Computed values

formula  symmetry  system  method  remark  result  measured
Fr2Rb2OBr2  I4/mmm  -  r²SCAN+rVV10  -  ΔE$_{f}$ -1.63 eV/atom  -
MoWI$_{2}$Br$_{4}$  Pmma, no. 51  -  r²SCAN+U  -  calculated E$_{g}$^dir 2.47 eV  -
MoTeO$_{5}$  P2$_{1}$, no. 4  spin polarisation off  r²SCAN+rVV10  -  calculated E$_{g}$^dir 2.58 eV  -
w-BN  -  -  DFT (PBEsol)  -  lowest zone-centre optic mode frequency (negative when imaginary) 468.5 cm⁻¹; κ$_{l}$,avg (300 K) 697.7 W m⁻¹ K⁻¹; 300 K lattice thermal conductivity (LTC) transverse to the c axis 711.2 W m⁻¹ K⁻¹; κ$_{L}$ along the c axis at room temperature 670.6 W m⁻¹ K⁻¹; average lattice thermal conductivity of the isotopically pure crystal at room temperature 1291 W m⁻¹ K⁻¹  BN (P63/mmc): thermal conductivity 3.3 W/(m K) (along c, 295 K, thermoreflectance); BN (h-BN, P63/mmc): thermal conductivity 390 W/(m K) (in the basal plane, 298 K); BN (zinc blende, F-43m): thermal conductivity 7.4 W/(cm K), or 740 W/(m K) (300 K, highest experimentally achieved)
Tl2MgSc4S8  P2/m  -  r²SCAN+rVV10  -  volume 21.6 Å^3/atom  -
PtKCs  P6$_{3}$/mmc, no. 194  -  r²SCAN+rVV10  -  modulus of rigidity 4 GPa; Young's modulus 11 GPa  -
WAlCO  P3m1, no. 156  at the lattice parameters of AlWCN  DFT (PBEsol)  -  DOS within ~0.2 eV of E$_{F}$ 0.549 states/eV per atom; mean Fermi velocity ⟨v$_{F}$⟩ 2.450 10⁵ m/s; directionally averaged bare plasma frequency 3.007 eV; ab-plane unscreened plasma frequency 3.269 eV; Drude plasma energy ħω_p along the c axis 2.396 eV; ⟨ρλ⟩ (orientational average) 14.79 10⁻¹⁶ Ω m²  -
NbC  P-6m2, no. 187  -  DFT (PBEsol)  -  DOS within ~0.2 eV of E$_{F}$ 0.812 states/eV per atom; mean Fermi velocity ⟨v$_{F}$⟩ 3.683 10⁵ m/s; Hill-averaged shear modulus G$_{H}$ 105.7 GPa; E$_{Hill}$ 282.4 GPa; second-order elastic constant C$_{11}$ 478.2 GPa; second-order elastic constant C$_{12}$ 178.9 GPa  NbC (Fm-3m): shear modulus 198 GPa (room-temperature experiment of Brown et al. 1966), Young's modulus 580 GPa
Nb$_{2}$SrBaO$_{6}$  P4/mmm, no. 123  -  DFT-LDA  -  volume 13.0 Å^3/atom  -
Na3VS4  I-43m  -  r2SCAN meta-GGA  -  total magnetic moment per atom 0.00 μB per atom  -
RhRu$_{2}$  P-3m1, no. 164  -  CHGNet 0.3.0 (machine-learned potential)  -  volume 14.1 Å^3/atom  -
ZnMgO$_{2}$  P3m1, no. 156  -  PET-OMAD-S (machine-learned potential)  -  Hill-averaged shear modulus G$_{H}$ 40.64 GPa; E$_{Hill}$ 110.3 GPa; second-order elastic constant C$_{11}$ 193.8 GPa; second-order elastic constant C$_{12}$ 111.8 GPa; second-order elastic constant C$_{13}$ 96.91 GPa; second-order elastic constant C$_{33}$ 165.2 GPa  -
CdPd$_{2}$Sr$_{2}$  Immm, no. 71  -  r2SCAN meta-GGA  -  phonon-limited resistivity along the most conductive direction at room temperature 8.71 micro-ohm cm; maximum-to-minimum directional resistivity ratio 1.85; phonon contribution to the resistivity at 77 K (Ziman formula, r2SCAN meta-GGA) 2.43 micro-ohm cm; r2SCAN relative temperature coefficient of the electron-phonon resistivity, d(ln ρ)/dT, at room temperature 0.344 % per K; electron transport lifetime τ$_{tr}$ at room temperature (Drude model, r2SCAN) 19.1 fs; plasma energy ħω_p (r2SCAN) 4.69 eV  -
BiSnSbTe$_{4}$  C2/m, no. 12  sheet, layer count 2  rVV10  -  cleavage energy E$_{cl}$ 0.42 J/m^2  -
LiCsF$_{2}$  P4/nmm, no. 129  -  r²SCAN+rVV10  -  crystallographic density D$_{x}$ 4.53 g/cm^3; cohesive energy E$_{c}$ 4.06 eV/atom  -
Janus SnSSe  P3m1  +2% biaxial strain in the (0001) plane  DFT-LDA  without LO-TO splitting  highest optical phonon frequency at Γ 291 cm⁻¹  -
In$_{7}$Pt$_{3}$  Im-3m, no. 229  -  a learned potential, quasi-harmonic to first order, on a structure that the potential relaxed and DFT didn't  -  average linear thermal expansion coefficient at room temperature (machine-learning potential) 10.7 ppm/K; linear thermal expansivity α averaged over 300–1000 K with a machine-learned force field 11.0 ppm/K; thermodynamic Grüneisen parameter at room temperature computed with a machine-learned interatomic potential 1.83; thermal pressure coefficient αK_T at room temperature (MLIP) 3.53 MPa/K; a-axis CTE at room temperature (MLIP) 10.7 ppm/K; coefficient of thermal expansion in the b direction at room temperature calculated with a machine learning interatomic potential 10.7 ppm/K  -
CdNa$_{2}$GeSe$_{4}$  Pc, no. 7  -  r²SCAN+rVV10  -  crystallographic density D$_{x}$ 4.01 g/cm^3; formation energy ΔE$_{cp}$ relative to the most competing phases 34 meV per atom; cohesive energy E$_{c}$ 3.12 eV/atom  -
PbLu$_{3}$C  Pm-3m, no. 221  -  PET-OMAD-S (machine-learned potential)  -  volume 21.3 Å^3/atom  -
fluorite-type NiSi$_{2}$  -  -  GFN1-xTB (tight binding)  -  lowest zone-centre optic mode frequency (negative when imaginary) 175.0 cm⁻¹  -
Ti$_{2}$CrMnO$_{6}$  P1, no. 1  -  r²SCAN+U  -  ΔE$_{f}$ -2.77 eV/atom  -
hcp Hf  P6$_{3}$/mmc, no. 194  -  r2SCAN meta-GGA  -  DOS within ~0.4 eV of E$_{F}$ 0.742 states/eV per atom  -
zinc-blende CdTe  F-43m, no. 216  +1% isotropic strain within the (001) plane  bond-order (force field)  -  total energy per atom referenced to zero strain 1.007 meV per atom; average in-plane stress (tensile positive) 0.470 GPa  -
Ti$_{6}$BaS$_{8}$  P-6, no. 174  -  r2SCAN meta-GGA  -  crystallographic density D$_{x}$ 4.22 g/cm^3; formation energy ΔE$_{cp}$ relative to the most competing phases 38 meV per atom; cohesive energy E$_{c}$ 5.31 eV/atom; D(E$_{F}$) 0.42 per eV per atom  -